ordered Ga0.5Al0.5As (P3m1, no. 156); GW (G0W0 from PBE); calculated direct band gap: 1.488 eV
Zn2STe (P3m1); PBE0@PBE; calculated direct band gap: 1.837 eV
CdTe, biaxially strained by +1.2% in the (001) plane; PBE+SOC; calculated direct band gap: 0.251 eV [experiment: unstrained CdTe (β, F-43m): band gap 1.44 eV (300 K)]
zinc-blende BP, biaxially strained by +3% in the (001) plane; PBE0; calculated direct band gap: 4.588 eV [experiment: BP (F-43m): smallest direct gap 4.25 eV (film, photo- and electroreflectance)]
TiGeO4 (Cmmm, no. 65); HSE; calculated direct band gap: 2.937 eV
InGaAlP3 (P3m1), +1.6% uniaxial strain along [0001]; GGA-PBE; calculated direct band gap: 1.087 eV
B3 BeS; HSE; calculated direct band gap: 6.901 eV
PF5 (P6_3/mmc, no. 194), [1-100], [0001] shear strain component = +4.5%; HSE06@PBE; calculated direct band gap: 10.09 eV
Al2InP3 (P3m1, no. 156), at the lattice parameters of GaAl2P3; HSE06@PBE; calculated direct band gap: 3.063 eV
GaAlN2 (P4/mmm), at 5 GPa; LDA; calculated direct band gap: 2.498 eV
Na2Te (Fm-3m, no. 225); GW (G0W0 from LDA); calculated direct band gap: 3.339 eV
Ge2As2STe4 (Cm, no. 8); HSE06@PBE (remark: doubtful: the step to a band edge, which was taken from another method's bands, may not hold here); calculated direct band gap: 0.387 eV
zinc-blende GaP (F-43m); GW (G0W0 from LDA); calculated direct band gap: 2.655 eV [experiment: smallest direct gap 2.9 eV (0 K)]
B2AsSb (P-4m2, no. 115), biaxially strained by +3% in the (100) plane; MS2; calculated direct band gap: 0.858 eV
AlAs, +1% strain along the [111] axis, no transverse cell relaxation; HSE06@PBE; calculated direct band gap: 2.686 eV [experiment: unstrained AlAs (F-43m): smallest direct gap 3.0 eV (approximate)]
SiC (P6_3/mmc, no. 194); GFN1-xTB (tight binding); calculated direct band gap: 4.147 eV [experiment: SiC (3C, F-43m): smallest direct gap 6.0 eV (298 K)]
ordered W0.5Mo0.5O3 (P4/mmm, no. 123), under 5 GPa; r²SCAN; calculated direct band gap: 0.596 eV
CdGeSi2O7 (C2, no. 5); revPBE; calculated direct band gap: 2.620 eV
In4Se3S (P3m1); r²SCAN; calculated direct band gap: 0.892 eV
GeZr3O8 (R-3m, no. 166), at the lattice parameters of HfZr3O8; LDA; calculated direct band gap: 2.081 eV
wurtzite HgSe (P63mc); B3LYP (remark: doubtful: the k-mesh, or the interpolation on it, may be too coarse); calculated direct band gap: 0.394 eV [experiment: HgSe (F-43m): band gap 0.0 eV (zero-gap material)]
W2SeTe3, sheet; r²SCAN; calculated direct band gap: 1.381 eV
ZrSiC2 (P3m1, no. 156); PW91; calculated direct band gap: 0.895 eV
B2NP (I-42d); HSE06@PBE; calculated direct band gap: 3.331 eV
Li2GeN2 (I4/mmm, no. 139); optB86b-vdW; calculated direct band gap: 2.168 eV
antifluorite Na2Se (Fm-3m), at 2 GPa; PBEsol+SOC; calculated direct band gap: 2.090 eV
ordered Cd0.5Mg0.5S0.5Se0.5 (R3m, no. 160); GGA-PBEsol; calculated direct band gap: 1.565 eV
BaS (Fm-3m), on the lattice of PbS; GW (G0W0 from PBE); calculated direct band gap: 2.697 eV [experiment: unstrained BaS (phase not stated): smallest direct gap 3.94 eV (2 K, at X)]
Zn5CdO6 (P3m1, no. 156), under 16 GPa; PBE0; calculated direct band gap: 2.341 eV
Li2O (Fm-3m), +2% biaxial strain in the (001) plane, other dimensions held; HSE; calculated direct band gap: 6.773 eV
AlBP2 (R3m); HSE06@PBE; calculated direct band gap: 2.360 eV
c-BN, +3.6% strain along the [001] axis, no transverse cell relaxation; GGA-PBE; calculated direct band gap: 8.419 eV [experiment: BN (hexagonal (layered), P63/mmc): smallest direct gap 6.42 eV (film, 300 K, photocurrent excitation spectroscopy)]